Q: What does GGA-PBEsol give for RbSrCaO6I (R3) (remark: without LO-TO splitting)?
A: The highest zone-center phonon frequency is 703 cm⁻¹.

Q: What does MACE-MPA-0 (machine-learned potential) give for CdGa2SiAs4 (I-42m) (remark: without LO-TO splitting)?
A: The highest zone-center phonon frequency is 344 cm⁻¹.

Task: estimate the r²SCAN result for pyrite-type CdS2 (Pa-3) (remark: without LO-TO splitting).
Answer: highest zone-center phonon frequency 498 cm⁻¹

Task: estimate the r2SCAN+U result for ScMoF6 (Fm-3m) (remark: has imaginary modes; without LO-TO splitting).
Answer: highest zone-center phonon frequency 654 cm⁻¹

Q: What does PET-MAD-S 1.6 (machine-learned potential) give for monoclinic ordered W0.75Mo0.25N (Pm, no. 6) (remark: without LO-TO splitting)?
A: The highest zone-center phonon frequency is 719 cm⁻¹.

Q: What does r²SCAN give for cubic CuMg31O32 (Pm-3m, no. 221) (remark: has imaginary modes; without LO-TO splitting)?
A: The highest zone-center phonon frequency is 632 cm⁻¹.

Task: estimate the GGA-PBEsol result for zinc-blende Si0.5Ge0.5 (F-43m, no. 216) (remark: without LO-TO splitting).
Answer: highest zone-center phonon frequency 406 cm⁻¹
In the lab, Si0.5Ge0.5 (diamond-type random alloy, Fd-3m) shows a highest zone-centre phonon of 490 cm⁻¹ (film, 300 K, Raman scattering).

Q: What does GGA-PBEsol give for trigonal AlAgSeS (P3m1, no. 156) (remark: without LO-TO splitting)?
A: The highest zone-center phonon frequency is 440 cm⁻¹.

Q: What does GGA-PBEsol give for PtS-type platinum monoxide (remark: without LO-TO splitting)?
A: The highest zone-center phonon frequency is 639 cm⁻¹.
Experiment gives it a highest zone-centre phonon of 657 cm⁻¹ (B1g, highest of Raman-active modes only, Raman scattering).

Q: What does r²SCAN give for hexagonal SrAl2P2 (P63/mmc, no. 194) (remark: without LO-TO splitting)?
A: The highest zone-center phonon frequency is 442 cm⁻¹.

Task: estimate the r²SCAN result for BaSiP2O8 (C2/m) (-3% uniaxial strain along [010]) (remark: without LO-TO splitting).
Answer: highest zone-center phonon frequency 1229 cm⁻¹

Task: estimate the r2SCAN+U result for Ba3MgMo2O9 (C2) (remark: without LO-TO splitting).
Answer: highest zone-center phonon frequency 777 cm⁻¹